Computed values

* hexagonal LaGa2(10-11) on a rhombohedral AgScO2(0001) substrate: r2SCAN+rVV10 minimum atom–atom distance between film and substrate 2.43 Å, interface dipole (ID) 2.33 eV
* Y4RhPd3 (Pmm2, #25): r2SCAN (remark: metallic, and in good metals electrons carry most of the heat) K/μ 3.30, P-wave velocity V_P 4.17 km/s, speed of sound (transverse waves) 1.94 km/s, Debye velocity 2.18 km/s, Debye temperature 232 K, theoretical minimum κ_L 0.57 W/m·K
* stannite Cu2HgGeS4 (I-42m, #121), -1% isotropic strain within the (100) plane: PBEsol average volume per atom 19.5 Å^3/atom [lab value: unstrained Cu2HgGeS4 (I-42m): volume 19.84 Å³/atom (diffraction)]
* Ba8As5At (I-4, #82): r2SCAN+rVV10 E above hull 0.0 meV/atom, crystal density 5.50 g/cm³, energy of formation including the spin-orbit interaction -1.446 eV atom⁻¹
* CaMg2Hf9P3 (P-3m1): LDA theoretical E_g 0.00 eV
* HfP2O7 (P-1, #2): r2SCAN shifted to the HSE06 gap n(0) 1.60, high-frequency relative permittivity 2.58, n at 589 nm 1.62, zero-frequency electronic birefringence Δn(0) 0.033, birefringence value (Δn) at λ = 589 nm 0.034, ν_d 64
* CoNbO4 (C2/m, #12), V(O), Wyck. 4i, x/a = 0.26, y/b = 0, z/c = 0.64: r2SCAN with HSE06 band edges (remark: further charges may be stable) 0–0 transition energy for hole capture starting from charge state 0 2.29 eV, reorganisation energy λ for hole capture by a centre of charge 0 0.41 eV, avg. phonon energy (h⁺ capture at q = 0) 45 meV, S (Huang–Rhys, lower bound) for h⁺ capture at q = 0 9.1, crossing-point barrier for nonradiative multiphonon hole capture by the center in charge state 0 2.16 eV, PL peak position for radiative hole capture by the 0 charge state 1.88 eV
* Pt(NH3)2(OH)Cl·H2O (P21/c): r2SCAN+rVV10 cohesive energy with SOC 3.56 eV atom⁻¹
* Ca2GaRhO6 (P2_1/c, #14): r2SCAN m(Rh) 0.87 Bohr magnetons
* (O2)BiF6 (P-1, #2): r2SCAN+rVV10 bismuth 6s occupation number per atom 0.9, occupied Bi 6s band center relative to the valence band maximum -7.75 eV, bismuth 6p occupation number per atom 0.8, occupied Bi 6p band center relative to the valence band maximum -3.30 eV, oxygen 2p occupation number per atom 3.3, occupied O 2p band center relative to the valence band maximum -6.64 eV
* hexagonal Na3Sb: PBEsol wavenumber of the lowest-lying optical phonon at the Brillouin zone centre (negative if imaginary) 46.10 cm^-1
* LaMn3Cr4O12 (Im-3): r2SCAN+U bulk elastic modulus 218 GPa